tetragonal GdVO4 (P4/nbm, #125) | r²SCAN | mean on site force constant (Gd) 185 N/m | mean on site force constant (V) 685 N/m | mean on site force constant (O) 223 N/m
La3SbN (Pm-3m) | r²SCAN | volume 26.2 Å³/atom
tetragonal CdSnSb2 (I-42d, #122), (1 0 1)-oriented surface | r²SCAN+rVV10 | surface energy 0.61 J/m2
tetragonal Hf2TaRu5Si2 (P4/mbm, #127) | r²SCAN | reflectance (450 nm) 55 % | reflectance (550 nm) 54 % | reflectance (633 nm) 52 % | reflectance (650 nm) 51 %
rhombohedral Pt16Sn16S15 (R3, #146), temperature: 600, grain: 50 | r²SCAN | lattice thermal conductivity along c at 600 K by the Boltzmann equation in r2SCAN 2.98 W/(m K)
rhombohedral KTl2SbBr6 (R3, #146) | r²SCAN+rVV10 | electron mass (in the ab plane) 1.7 m_e | electron mass (along c) 1.8 m_e
In2SnS (I-42d) | r²SCAN+rVV10 | shear modulus 17 GPa | Young's modulus 46 GPa
monoclinic ZnFe2S4 (Pc, #7) | HSE | largest atomic moment 3.73 μB | magnetisation 0.00 T | lead of parallel spins over the best other order -342 meV per magnetic atom
Ag5AlF8 (I-4) | r²SCAN | mean electron effective mass 0.55 m_e
Ba2InTiO6 (Fm-3m) | r²SCAN | formation energy -2.73 eV/atom
monoclinic LiGd2OsO6 (P21/c, #14) | r²SCAN | volume 11.7 Å³/atom
monoclinic Na2PaMoO6 (C2/m, #12) | r²SCAN shifted to the HSE06 gap | computed onset above band gap 0.07 eV | onset of direct absorption at 10 per μm 2.67 eV | direct absorption at 589 nm 3.5 per μm | efficiency of an ideal solar cell 0.5 μm thick by direct absorption 24.9 %
monoclinic La2W3O12 (C2/c, #15) | r²SCAN | electron Frohlich coupling 4.29 | electron polaron binding 250 meV | electron polaron mass 6.1 m_e | mean longitudinal polar phonon 55 meV
tetragonal ZnCN2 (I-42d, #122), substitutional magnesium on the zinc site | r²SCAN with HSE06 band edges (remark: further charges may be stable) | emission width at 300 K (electron capture at charge +1) 0.69 eV
CuAu-ordered Ga0.5Al0.5N (P-4m2, #115), at 12 GPa | GGA-PBEsol | change in volume -5.340 %
tetragonal ScHfZnIn (P4mm, #99) | r²SCAN | resistivity times mean free path, ρλ (in the basal plane) 16.23 10⁻¹⁶ Ω m² | resistivity times mean free path, ρλ (along c) 38.93 10⁻¹⁶ Ω m²
L12 ErPt3 | BLYP | volume 18.3 Å³/atom; vs experimental value: volume = 16.63 Å³/atom (diffraction)
trigonal TlNiAlF6 (P312, #149), +2.4% biaxial strain in the (0001) plane | mBJ | largest spin moment on one atom 1.878 μB
BaSrMgAs2 (Cmc21), (110) surface, 13.1 Å film | HSE | mean distance to the nearest neighbour 2.817 Å | distance between the film's outermost nuclei 12.52 Å | shortest distance between two atoms 2.584 Å
monoclinic SrGaPaO5 (C2/c, #15) | r²SCAN | energy above hull 70 meV/atom | cohesive energy 6.33 eV/atom | density 6.21 g/cm³ | formation energy with spin-orbit coupling -3.196 eV/atom
Ca2ScBiO6 (R-3) | r²SCAN | lowest optical phonon at the zone centre (negative if imaginary) 73.01 cm⁻¹ | mean electronic relative permittivity 4.367 | long-wavelength refractive index (mean over directions) 2.090 | birefringence (extraordinary less ordinary index) 0.012
Pt8Al (Cmmm) | r²SCAN | formation energy -0.32 eV/atom
SrMg14CoO16 (Pmmm) | r²SCAN+U | distance to the next valence band of its spin 0.00 eV
orthorhombic BaCu2(PO4)2·H2O (P212121, #19) | HSE | computed band gap 3.99 eV